Calculated properties

A neutral missing Au atom (v(Au)) in Au2 Pd7 (P-31m) (supercell of 27 atoms) was studied in HSE03, where its density of states within about 0.4 eV of the Fermi level equals 1.154 states/eV per atom.
Within vdW-DF-C09, Al6 As3 Ga1 N4 (R3m) is found to have a density of states within about 0.4 eV of the Fermi level of 0.129 states/eV per atom.
S1 Se1 Sn1 (P4/mbm) (in the PbSeS lattice) was studied in DFT (LDA), where its density of states within about 0.4 eV of the Fermi level equals 0.141 states/eV per atom.
In replacing Zn (In(Zn)) in Cu1 La1 Pd1 Zn1 (R3m) (substitution level 1/8) was studied in r2SCAN+SOC, where its density of states within about 0.4 eV of the Fermi level equals 0.577 states/eV per atom.
A neutral Co-on-Mn antisite (Co(Mn)) in Al3 Co1 Mn2 (P4/mmm) (supercell of 24 atoms) was studied in vdW-DF2, where its density of states within about 0.4 eV of the Fermi level equals 0.626 states/eV per atom, its spin polarisation near the Fermi level equals -34.35 %, its net spin moment of the cell equals 16.11 μB and its largest spin moment on one atom equals 2.303 μB.
Within TASK, Ga7 N1 Sb6 (R3m) is found to have a density of states within about 0.4 eV of the Fermi level of 0.085 states/eV per atom.
Within DFT-HSE06, In replacing Ag (In(Ag)) in Ag2 Au1 Sn1 (P4/mmm) (substitution level 1/16) is found to have a density of states within about 0.4 eV of the Fermi level of 0.260 states/eV per atom.
Ge1 V6 W1 (Amm2) was studied in DFT-r2SCAN, where its density of states within about 0.4 eV of the Fermi level equals 0.980 states/eV per atom.
Au4 V1 (C2/m) was studied in PBEsol+SOC, where its density of states within about 0.4 eV of the Fermi level equals 0.778 states/eV per atom, its largest spin moment on one atom equals 2.006 μB and its largest orbital moment on one atom, in size equals 0.076 μB. Measurements on Au4 V1 (I4/m) find an ordered moment of 1 μB (for V, pulsed-field magnetization).
Within DFT-r2SCAN, As replacing S (As(S)) in Ag3 Cr1 S4 (I-42m) (substitution level 1/16) is found to have a density of states within about 0.4 eV of the Fermi level of 0.407 states/eV per atom, a spin polarisation near the Fermi level of 46.61 %, a net spin moment of the cell of 3.751 μB and a largest spin moment on one atom of 1.765 μB.
Fe1 Pd5 Sb1 (P4/mmm) (under uniaxial strain of -2.25% in the [110] direction, other dimensions fixed) was studied in DFT-PBEsol, where its density of states within about 0.4 eV of the Fermi level equals 0.527 states/eV per atom, its largest spin moment on one atom equals 3.393 μB, its energy relative to the unstrained cell equals 7.135 meV/atom and its uniaxial stress, positive in tension equals -6.613 GPa.
Mn replacing Fe (Mn(Fe)) in Fe1 Nb2 V3 (R-3m) (substitution level 1/4) was studied in revTPSS, where its density of states within about 0.4 eV of the Fermi level equals 0.952 states/eV per atom.